Computed values

AlAuPdSc in #216 | r2SCAN | average partial charge on scandium by Bader partitioning: 1.65 e | average partial charge on palladium by Bader partitioning: -1.24 e | average partial charge on gold by Bader partitioning: -1.75 e | average partial charge on aluminum by Bader partitioning: 1.33 e
SrCs₄H₆ in #167 | an estimate of Ce³⁺'s light (r²SCAN+U ΔSCF and a learned potential's force constants, scaled to measurement) | predicted energy of the 5d–4f luminescence of Ce³⁺: 1.85 eV
AgCu₆Pd in #123 | r2SCAN | calculated energy gap: 0.00 eV
CoTbSi₂ in #63 | r2SCAN | 5d-projected local density of states at the Fermi level per eV per terbium atom: 0.48 | 3d-projected local density of states at the Fermi level per eV per cobalt atom: 0.69 | 3p-projected local density of states at the Fermi level per eV per silicon atom: 0.20